Simulation summary

La₂IrSn₈ (P4/mmm, no. 123); DFT-r2SCAN; energy above the convex hull: 59 meV/atom; E_coh: 4.19 eV atom⁻¹; N(EF): 0.30 per eV per atom; bare linear specific-heat coefficient γb: 7.7 mJ/(mol K²); ρ: 8.31 g/cm³; formation energy per atom including spin-orbit coupling: -0.448 eV atom⁻¹
B20 MnSi (P213), at 5 GPa; PBEsol+DMFT; coefficient of the T-linear term in the electronic heat capacity: 9.794 mJ/(mol K²) [experiment: MnSi (P213) at ambient pressure: Sommerfeld coefficient = 36 mJ/(mol K²)]
CaZnPb (P6₃/mmc, no. 194); DFT-r2SCAN; energy above the convex hull: 45 meV/atom; E_coh: 2.57 eV atom⁻¹; N(EF): 0.08 per eV per atom; bare linear specific-heat coefficient γb: 0.54 mJ/(mol K²); ρ: 6.62 g/cm³; formation energy per atom including spin-orbit coupling: -0.460 eV atom⁻¹
HfPd₉Ga₂ (P4/mmm, no. 123); DFT-r2SCAN; energy above the convex hull: 24 meV/atom; E_coh: 4.70 eV atom⁻¹; N(EF): 0.56 per eV per atom; bare linear specific-heat coefficient γb: 16.0 mJ/(mol K²); ρ: 11.72 g/cm³; formation energy per atom including spin-orbit coupling: -0.616 eV atom⁻¹
MgCu₈ (I4/mmm, no. 139); DFT-r2SCAN; energy above the convex hull: 34 meV/atom; E_coh: 3.66 eV atom⁻¹; N(EF): 0.28 per eV per atom; bare linear specific-heat coefficient γb: 5.94 mJ/(mol K²); ρ: 8.14 g/cm³
Zr₂TiC₂ (C2/m, no. 12), double counting: fixed, bands: pbesol, kelvin: 600; PBEsol+DMFT at 600 K with a fixed double counting; smaller of the magnetic-ion shares of the valence and conduction band edge states in DMFT, taken as 0 when no gap exists or a wide band sets it: 0.00 %; electronic heat capacity coefficient by DMFT: 5.25 mJ/(mol K²)
MgCoP₄O₁₂ (C2/c, no. 15); r2SCAN+U; phonon entropy at 50 K: 14 J/(mol K); phonon entropy at 100 K: 61 J/(mol K); phonon entropy at 200 K: 171 J/(mol K); phonon entropy at 298 K: 270 J/(mol K); phonon entropy at 600 K: 504 J/(mol K); phonon entropy at 1000 K: 709 J/(mol K)
HoFe₂B₂ (I4/mmm, no. 139); PBEsol+DMFT; coefficient of the T-linear term in the electronic heat capacity: 22.390 mJ/(mol K²)
Mn3Al2Si3O12 (Ia-3d); harmonic phonons (r2SCAN+U, with PBEsol+U's Born charges); r2SCAN+U vibrational entropy S_vib at 298 K: 294 J/(mol K); harmonic isochoric heat capacity at 298 K from r2SCAN with a Hubbard U correction: 334 J/(mol K); lowest phonon frequency at cell-doubling wave vectors (r2SCAN+U, negative if imaginary): 98 cm⁻¹; r2SCAN+U top-to-bottom frequency ratio of the first phonon gap (1 if gapless): 1.23; highest Γ-point phonon frequency without LO-TO splitting (r2SCAN+U): 1030 cm⁻¹; wavenumber of the largest imaginary mode at the r²SCAN+U level (written as negative, 0 if absent): 0 cm⁻¹ [experiment: standard entropy = 335.4 J/(mol K) (polycrystal, 298.15 K, relaxation calorimetry from 2 K)]
V₂Ni₈Ge (C2/m, no. 12); DFT-r2SCAN; energy above the convex hull: 74 meV/atom; E_coh: 4.75 eV atom⁻¹; N(EF): 0.79 per eV per atom; bare linear specific-heat coefficient γb: 20.4 mJ/(mol K²); ρ: 8.76 g/cm³
bcc Co; DFT-r2SCAN; energy above the convex hull: 0.0 meV/atom; E_coh: 4.73 eV atom⁻¹; N(EF): 0.93 per eV per atom; bare linear specific-heat coefficient γb: 2.18 mJ/(mol K²); ρ: 8.92 g/cm³ [experiment: Co (P63/mmc): cohesive energy = 424 kJ/mol (enthalpy of sublimation), Sommerfeld coefficient = 4.73 mJ/(mol K²) (low-temperature specific heat); Co (α, hexagonal, P63/mmc): density = 8.9 g/cm³]
CaPd3O6 (Cmmm); harmonic phonons in HSE06 (with r2SCAN's Born charges); first phononic band gap edge ratio ω_top/ω_bottom from HSE06 (1 when there is no gap): 1; vibrational zero-point energy (ZPE) with the HSE06 hybrid functional: 75.0 meV/atom; vibrational contribution to the entropy at T = 298 K at the HSE06 level: 159 J/(mol K); heat capacity at 298 K in the harmonic approximation (HSE06): 180 J/(mol K)
HfTi₂N (Cmmm, no. 65); DFT-r2SCAN; specific heat c at T = 300 K: 0.293 J/(g K); electronic contribution to the heat capacity: 1.2 J/(mol K)
Y₄SnPTe₂ (P2/m, no. 10); r2SCAN+rVV10; energy above the convex hull: 37 meV/atom; E_coh: 5.21 eV atom⁻¹; N(EF): 0.28 per eV per atom; bare linear specific-heat coefficient γb: 5.28 mJ/(mol K²); ρ: 5.69 g/cm³; formation energy per atom including spin-orbit coupling: -1.529 eV atom⁻¹
Ag₂Ta₄O₁₁ (R3̄c, no. 167); a learned potential, harmonic, at constant volume, without any electrons' part, on a structure that the potential relaxed and DFT didn't; constant-volume heat capacity CV at 298 K (MLIP, harmonic approximation): 326 J/(mol K)
ordered Sr₀.₅Ca₀.₅Ag (P4/mmm, no. 123); DFT-r2SCAN; energy above the convex hull: 45 meV/atom; E_coh: 2.66 eV atom⁻¹; N(EF): 0.77 per eV per atom; bare linear specific-heat coefficient γb: 3.62 mJ/(mol K²); ρ: 5.22 g/cm³
ZrRhIrIn (F4̄3m, no. 216); DFT-r2SCAN; energy above the convex hull: 39 meV/atom; E_coh: 5.92 eV atom⁻¹; N(EF): 0.69 per eV per atom; bare linear specific-heat coefficient γb: 6.48 mJ/(mol K²); ρ: 12.17 g/cm³; formation energy per atom including spin-orbit coupling: -0.751 eV atom⁻¹
V₃Mn₂Fe (P4/mmm, no. 123); PBEsol+DMFT; coefficient of the T-linear term in the electronic heat capacity: 20.742 mJ/(mol K²)
TaNbV2Al2 (Imm2); PBEsol+DMFT; coefficient of the T-linear term in the electronic heat capacity: 15.726 mJ/(mol K²)
Fe5GaAl4 (P4/mmm); PBEsol+DMFT; coefficient of the T-linear term in the electronic heat capacity: 56.35 mJ/(mol K²)
YbWF₆ (P1̄, no. 2); r2SCAN+U; energy above the convex hull: 14 meV/atom; N(EF): 0.59 per eV per atom; bare linear specific-heat coefficient γb: 11.20 mJ/(mol K²); ρ: 5.83 g/cm³
YPt₂Ni (P4/mmm, no. 123); PBEsol+DMFT; coefficient of the T-linear term in the electronic heat capacity: 18.804 mJ/(mol K²)
ScPt2Co (P4/mmm); PBEsol+DMFT; coefficient of the T-linear term in the electronic heat capacity: 40.72 mJ/(mol K²)
FeZn₂Al₆ (P6̄2m, no. 189), -0.5% biaxial strain in the (0001) plane; PBEsol+DMFT; coefficient of the T-linear term in the electronic heat capacity: 11.880 mJ/(mol K²)
Ca₄AuGa (C2/c, no. 15); DFT-r2SCAN; energy above the convex hull: 55 meV/atom; E_coh: 2.91 eV atom⁻¹; N(EF): 0.70 per eV per atom; bare linear specific-heat coefficient γb: 9.96 mJ/(mol K²); ρ: 3.79 g/cm³; formation energy per atom including spin-orbit coupling: -0.480 eV atom⁻¹
CuBS2 (I-42d); DFT-PBEsol; mean linear expansion coefficient α at 300 K: 7.041 ppm/°C; macroscopic Grüneisen parameter at 300 K: 1.152; heat capacity Cp at 300 K: 78.28 J/(mol K); S at 298.15 K: 81.16 J/(mol K)
YbTi(PO4)2 (C2/m); r2SCAN+U; energy above the convex hull: 14 meV/atom; N(EF): 0.34 per eV per atom; bare linear specific-heat coefficient γb: 9.6 mJ/(mol K²); ρ: 4.71 g/cm³
BeAl2O4 (Pnma); DFT-r2SCAN; constant-volume heat capacity (Cv, 50 K): 2.1 J/(mol K); constant-volume heat capacity (Cv, 100 K): 16.1 J/(mol K); constant-volume heat capacity (Cv, 200 K): 65.8 J/(mol K); constant-volume heat capacity (Cv, 298 K): 103.6 J/(mol K); constant-volume heat capacity (Cv, 600 K): 150.5 J/(mol K); constant-volume heat capacity (Cv, 1000 K): 165.2 J/(mol K) [experiment: heat capacity = 25.4 cal/(mol K) (273 to 373 K, mean over range)]
a-Hf₃₈.₅O₃₀.₈N₃₀.₈; r2SCAN+rVV10 (remark: a learned potential made the glass); vibrational entropy (300 K): 2.53 k_B per atom; zero-point energy (ZPE): 67.4 meV/atom
Pd₂Ni(001) slab (I4/mmm, no. 139), 16.3 Å film; PBEsol+DMFT; coefficient of the T-linear term in the electronic heat capacity: 36.18 mJ/(mol K²)
WRhPt (I4mm); DFT-r2SCAN; energy above the convex hull: 57 meV/atom; E_coh: 6.61 eV atom⁻¹; N(EF): 0.70 per eV per atom; bare linear specific-heat coefficient γb: 4.95 mJ/(mol K²); ρ: 17.96 g/cm³; formation energy per atom including spin-orbit coupling: -0.232 eV atom⁻¹
HfNb₃P₄ (Pm3̄m, no. 221); PBEsol+DMFT; coefficient of the T-linear term in the electronic heat capacity: 13.184 mJ/(mol K²)